Simulation summary

| formula | space group | system | method | remark | result | measured |
|---|---|---|---|---|---|---|
| Mg2Ni3P | #166 | - | GGA-PBEsol | - | electronic density of states near the Fermi level (within about 0.2 eV) 0.508 states/eV per atom; unscreened plasma energy averaged over polarisation directions 4.945 eV; basal-plane Drude plasma energy ħω_p 3.602 eV; intraband plasma energy for polarisation parallel to the c axis 6.887 eV; direction-averaged ρλ 10.35 10⁻¹⁶ Ω m²; resistivity–mean free path product in the basal plane 16.35 10⁻¹⁶ Ω m² | - |
| NbSe | #221 | - | MS2 | - | electronic density of states near the Fermi level (within about 0.2 eV) 0.557 states/eV per atom | - |
| fcc Ir | - | +6.75% shear strain between [001] and [110] | GGA-PBE | - | electronic density of states near the Fermi level (within about 0.2 eV) 0.992 states/eV per atom; Fermi-surface average of v_F 7.312 10⁵ m/s; unscreened plasma energy averaged over polarisation directions 10.38 eV; direction-averaged ρλ 3.723 10⁻¹⁶ Ω m²; strain energy 54.04 meV atom⁻¹; shear stress 17.48 GPa | Ir (Fm-3m): product of resistivity and mean free path = 3.8 10⁻¹⁶ Ω m² (film, 295 K, by Fuchs' model, Fuchs-Sondheimer fit of resistivity against thickness) |
| hcp Ru | #194 | - | revTPSS | - | electronic density of states near the Fermi level (within about 0.2 eV) 0.771 states/eV per atom; Fermi-surface average of v_F 7.080 10⁵ m/s | - |
| A15 Zr3Sn | #223 | - | GGA-PBE | - | electronic density of states near the Fermi level (within about 0.2 eV) 1.417 states/eV per atom | - |
| HfMoC | #156 | - | GGA-PBE | - | electronic density of states near the Fermi level (within about 0.2 eV) 0.658 states/eV per atom; Fermi-surface average of v_F 2.180 10⁵ m/s | - |
| β-Sn | #141 | +1% biaxial strain in the (001) plane | GGA-PBEsol | - | electronic density of states near the Fermi level (within about 0.2 eV) 0.476 states/eV per atom; Fermi-surface average of v_F 12.80 10⁵ m/s; unscreened plasma energy averaged over polarisation directions 9.172 eV; basal-plane Drude plasma energy ħω_p 9.489 eV; intraband plasma energy for polarisation parallel to the c axis 8.502 eV; direction-averaged ρλ 8.165 10⁻¹⁶ Ω m² | - |
| CaZn2Sb2 | #164 | - | DFT-LDA | - | electronic density of states near the Fermi level (within about 0.2 eV) 0.044 states/eV per atom | - |
| LaIn2 | #194 | on the lattice of SrIn2 | GGA-PBEsol | - | electronic density of states near the Fermi level (within about 0.2 eV) 0.689 states/eV per atom; unscreened plasma energy averaged over polarisation directions 3.871 eV; basal-plane Drude plasma energy ħω_p 3.618 eV; intraband plasma energy for polarisation parallel to the c axis 4.333 eV; direction-averaged ρλ 17.40 10⁻¹⁶ Ω m²; resistivity–mean free path product in the basal plane 19.98 10⁻¹⁶ Ω m² | - |
| Hf2Ni | I4/mcm | - | GGA-PBEsol | - | electronic density of states near the Fermi level (within about 0.2 eV) 0.976 states/eV per atom; unscreened plasma energy averaged over polarisation directions 2.316 eV; basal-plane Drude plasma energy ħω_p 2.265 eV; intraband plasma energy for polarisation parallel to the c axis 2.414 eV; direction-averaged ρλ 19.89 10⁻¹⁶ Ω m²; resistivity–mean free path product in the basal plane 20.18 10⁻¹⁶ Ω m² | - |
| CaPt5 | #191 | - | r²SCAN | - | electronic density of states near the Fermi level (within about 0.2 eV) 0.549 states/eV per atom | - |
| TiWMoAl5 | #123 | - | DFT-LDA | - | electronic density of states near the Fermi level (within about 0.2 eV) 0.725 states/eV per atom | - |
| AgAl3 | #123 | - | rSCAN | - | electronic density of states near the Fermi level (within about 0.2 eV) 0.327 states/eV per atom | - |
| TiMo3Al2C2 | #156 | +2% uniaxial strain along [0001] | GGA-PBE | doubtful: the k-mesh, or the interpolation on it, may be too coarse | electronic density of states near the Fermi level (within about 0.2 eV) 0.405 states/eV per atom | - |
| ScAuGe | #186 | - | GGA-PBEsol | doubtful | electronic density of states near the Fermi level (within about 0.2 eV) 0.188 states/eV per atom | - |
| NbRuAgAl | #119 | - | GGA-PBEsol | - | electronic density of states near the Fermi level (within about 0.2 eV) 0.984 states/eV per atom; Fermi-surface average of v_F 3.221 10⁵ m/s; elastic constant C11 213.9 GPa; elastic constant C12 217.0 GPa; elastic constant C13 150.4 GPa; elastic constant C33 219.0 GPa | - |
| D022 TaAl3 | - | - | GGA-PBE | - | electronic density of states near the Fermi level (within about 0.2 eV) 0.165 states/eV per atom; Fermi-surface average of v_F 3.481 10⁵ m/s | - |
| rock-salt TaC | #225 | - | r²SCAN | - | electronic density of states near the Fermi level (within about 0.2 eV) 0.304 states/eV per atom; Fermi-surface average of v_F 9.963 10⁵ m/s; unscreened plasma energy averaged over polarisation directions 8.449 eV; direction-averaged ρλ 6.980 10⁻¹⁶ Ω m² | plasma energy = 7.9 eV (fit to optical phase data) |
| A15 Mo3Al | Pm-3n | - | r²SCAN | - | electronic density of states near the Fermi level (within about 0.2 eV) 0.431 states/eV per atom | - |
| RuWN | #129 | - | GGA-PBEsol | - | electronic density of states near the Fermi level (within about 0.2 eV) 0.693 states/eV per atom | - |
| Zr3MoAl2N2 | #156 | - | DFT-LDA | - | electronic density of states near the Fermi level (within about 0.2 eV) 0.382 states/eV per atom | - |
| rock-salt ScSb | #225 | - | WC | - | electronic density of states near the Fermi level (within about 0.2 eV) 0.183 states/eV per atom; Fermi-surface average of v_F 6.858 10⁵ m/s | - |
| Cu2TlS2 | #139 | - | GGA-PBEsol | - | electronic density of states near the Fermi level (within about 0.2 eV) 0.536 states/eV per atom; modulus of rigidity (Hill average) 21.37 GPa; VRH-averaged elastic modulus E 56.22 GPa; elastic constant C11 97.77 GPa; elastic constant C12 34.58 GPa; elastic constant C13 32.79 GPa | - |
| delta′-LiAl3 | Pm-3m | - | GGA-PBE | - | electronic density of states near the Fermi level (within about 0.2 eV) 0.326 states/eV per atom; Fermi-surface average of v_F 11.54 10⁵ m/s; modulus of rigidity (Hill average) 41.29 GPa; VRH-averaged elastic modulus E 102.0 GPa; elastic constant C11 123.3 GPa; elastic constant C12 34.69 GPa | - |